{"formula": "ordered Sc₀.₄In₀.₄Ga₀.₂N", "sg": "R3̄m", "xc": "r²SCAN", "ΔE_f [eV per atom]": -0.84}
{"formula": "SnZnKRb", "sg": "P2₁/m", "case": "+3.6% biaxial strain in the (001) plane", "xc": "LDA", "strain energy [meV per atom]": 3.908, "mean in-plane normal stress in the tension-positive convention [GPa]": 0.508}
{"formula": "Sn₇S₂SeTe₄", "sg": "R3m", "xc": "PET-MAD-S 1.6 (machine-learned potential)", "lowest zone-center optical phonon frequency (negative if imaginary) [cm⁻¹]": 18.95}
{"formula": "ScHf2NiIr2Al3", "sg": "Amm2", "xc": "r²SCAN", "small-sphere absorption in water over the 400–700 nm range [μm²/μm³]": 13, "small-sphere absorption in water over the 700–1350 nm range [μm²/μm³]": 5.0}
{"formula": "ordered MgSe₀.₅S₀.₅", "sg": "R3̄m", "xc": "r²SCAN", "effective mass of electrons in the (001) plane [m_0]": 0.33, "electron effective mass along c [m_0]": 0.34}
{"formula": "NaFr₃BrCl₃", "sg": "Amm2", "xc": "mBEEF", "mean atomic volume [Å3/atom]": 41.7}
{"formula": "Pd₁₃Rh₂", "sg": "P1̄", "xc": "r²SCAN", "magnetisation μ_0M [T]": 0.44, "spin polarization at E_F [%]": -70}
{"formula": "Al₂₀V₂Sc", "sg": "Fd3̄m", "xc": "r²SCAN", "optical dielectric constant (real part, 633 nm)": -8.1, "imaginary part of the dielectric function at 633 nm": 29}
{"formula": "glassy titanium-tantalum-boron (45 at.% Ti, 23 at.% Ta and 32 at.% B)", "xc": "r²SCAN", "remark": "a learned potential made the glass; this method failed its lab check", "thermal conductivity at 600 K [W m-1 K-1]": 8.34}
{"formula": "UPd₂Rb₂S₄", "sg": "C2/m", "xc": "r²SCAN", "principal EFG component V_zz at the Rb site [×10²¹ V/m²]": -4.92, "EFG asymmetry (Rb)": 0.06, "Rb quadrupolar coupling magnitude [MHz]": 15.9, "Rb NQR frequency ν_NQR (highest line) [MHz]": 7.95}
{"formula": "MnTiHf", "sg": "Imma", "xc": "r²SCAN", "reflectivity at 450 nm [%]": 50, "reflectivity at 550 nm [%]": 58, "reflectivity at 633 nm [%]": 56, "reflectivity at 650 nm [%]": 56}
{"formula": "Mg2Co3Sn", "sg": "R-3m", "xc": "r²SCAN", "Co quadrupolar coupling magnitude [MHz]": 22.0, "Co NQR frequency ν_NQR (highest line) [MHz]": 4.69, "principal EFG component V_zz at the Sn site [×10²¹ V/m²]": -17.0, "EFG asymmetry (Sn)": 0.00}
{"formula": "Ca2Pt3Au3Al4", "sg": "Cmmm", "xc": "HSE06", "remark": "doubtful", "density of states within about 0.4 eV of the Fermi energy [states/eV per atom]": 0.377}
{"formula": "Ru₃Co", "sg": "Pmmn", "xc": "r²SCAN", "bulk modulus B_0 [GPa]": 292}
{"formula": "La2MgPtO6", "sg": "P21/c", "case": "holes", "xc": "r²SCAN with spin–orbit coupling", "Seebeck coefficient α for a doping density of 1e+18/cm³ at 300 K [μV K⁻¹]": 606, "Seebeck coefficient α for a doping density of 1e+19/cm³ at 300 K [μV K⁻¹]": 409, "Seebeck coefficient α for a doping density of 1e+20/cm³ at 300 K [μV K⁻¹]": 219, "Seebeck coefficient α for a doping density of 1e+21/cm³ at 300 K [μV K⁻¹]": 75}
{"formula": "B20 CrSi", "xc": "r²SCAN+rVV10", "spin moment at the Cr site [Bohr magnetons]": 1.98}
{"formula": "Ta₄C₃Si", "sg": "Pmm2", "xc": "PBEsol", "lowest zone-center optical phonon frequency (negative if imaginary) [cm⁻¹]": 82.26}
{"formula": "Mn₅MoNb₄", "sg": "P4/mmm", "xc": "r²SCAN", "magnetisation μ_0M [T]": 0.26, "spin polarization at E_F [%]": 37}
{"formula": "AgCu₂Mg₂Sc₅", "sg": "P4/mbm", "xc": "r²SCAN", "L* value": 78, "colour parameter a*": -1, "b* (CIELAB color)": 4, "CIE 1976 a,b chroma": 4}
{"formula": "beta-Li3PO4", "sg": "Pmn21", "xc": "r²SCAN", "phonon cut-off frequency ν_max [cm⁻¹]": 1138, "maximum longitudinal phonon frequency at the Gamma point [cm⁻¹]": 1138, "average phonon frequency [cm⁻¹]": 499, "Debye temperature Θ_D based on the mean phonon frequency ⟨ω⟩ [K]": 957, "largest phonon DOS gap [cm⁻¹]": 271, "ZPVE [meV per atom]": 92.7}
{"formula": "Al₂CaSiS₆", "sg": "Cccm", "xc": "HSE06", "calculated band gap [eV]": 4.29}
{"formula": "ordered Sr₂Se₀.₅S₂.₅", "sg": "Cm", "xc": "r²SCAN", "⟨d⟩ from the Sr site to its 7 NNs [Å]": 3.098}
{"formula": "Sr2CdBi2", "sg": "Cmc21", "xc": "HSE06", "calculated direct band gap [eV]": 0.486, "directional harmonic mean hole mass ⟨1/m_h*⟩⁻¹ [m_0]": 0.220}
{"formula": "Ti₂BaO₅", "sg": "Pnma", "expt.": "Ti2BaO5 (C2): band gap 3.4 eV (single crystal, optical absorption edge)", "xc": "GW (G0W0@r²SCAN)", "calculated direct gap E_g^dir [eV]": 5.22, "quasiparticle renormalization factor Z at the VBM": 0.75, "Z(CBM)": 0.75, "calculated fundamental gap including spin–orbit effects [eV]": 5.02, "calculated direct band gap with SOC [eV]": 5.21}
{"formula": "C₁₈H₁₅NO₆", "sg": "P1̄", "xc": "r²SCAN+rVV10 shifted to the HSE06 gap", "index of refraction at 33° to the b-axis for a wavelength of 589 nm": 1.58, "n(589 nm) at 39° from the a axis": 1.83, "n(589 nm) at 52° from the a axis": 1.85}
{"formula": "MgScY₂O", "sg": "P4/mmm", "xc": "r²SCAN", "principal EFG component V_zz at the Y site [×10²¹ V/m²]": -0.38, "EFG asymmetry (Y)": 0.89, "principal EFG component V_zz at the Sc site [×10²¹ V/m²]": -3.35, "EFG asymmetry (Sc)": 0.00, "Sc quadrupolar coupling magnitude [MHz]": 17.8, "Sc NQR frequency ν_NQR (highest line) [MHz]": 3.82}
{"formula": "Al₃AgSr₂", "sg": "Cm", "xc": "r²SCAN", "SC gap [meV]": 0.21, "relative spread of SC gap values [%]": 32, "London penetration length [nm]": 69, "superconducting coherence length [nm]": 280, "renormalized Sommerfeld coefficient γ_0(1 + λ_ep) [mJ/(K² mol of formula units)]": 15, "density of states at the Fermi level for both spins [per eV per atom]": 0.67}
{"formula": "LiZn(CO₃)(OH)", "sg": "Pmn2₁", "case": "Li vacancy", "xc": "r²SCAN with HSE06 band edges", "remark": "further charges may be stable", "emission bandwidth at 300 K for electron capture by a center of charge 0 [eV]": 0.89}
{"formula": "Au₅Pd₆Sc", "sg": "Immm", "xc": "r²SCAN", "ΔE_f [eV per atom]": -0.39}
{"formula": "C₇H₄CuN₄O₃", "sg": "P1̄", "xc": "r²SCAN+rVV10", "mean atomic volume [Å3/atom]": 10.6}
{"formula": "ordered GaSb₀.₅P₀.₅", "sg": "P4̄m2", "xc": "r²SCAN with spin–orbit coupling", "remark": "The undoped crystal's own electrons and holes change the coefficient by 10 μV/K or more up to 10¹⁸ per cm³ at 600 K and up to 10¹⁹ at 900 K, and the second set's often at heavier doping and lower temperature too. Those values, of which some even have their sign reversed, hang on the gap, and on giving electrons and holes the same relaxation time. r2SCAN usually makes a gap too narrow. HSE06 gives these bands a gap of 0.68 eV", "electrical conductivity per relaxation time σ/τ of the undoped material at 300 K [×10¹⁸ per Ω m s]": 0.00047, "electrical conductivity per relaxation time σ/τ of the undoped material at 600 K [×10¹⁸ per Ω m s]": 0.059, "electrical conductivity per relaxation time σ/τ of the undoped material at 900 K [×10¹⁸ per Ω m s]": 0.43}
{"formula": "3R β-CuSCN", "sg": "R3m", "case": "F on S's site", "xc": "DD-RSH-CAM", "remark": "further charges may be stable", "acceptor ionization energy (0/-) [eV]": 2.77, "trap depth E_c − E_t (0/-) [eV]": 1.93}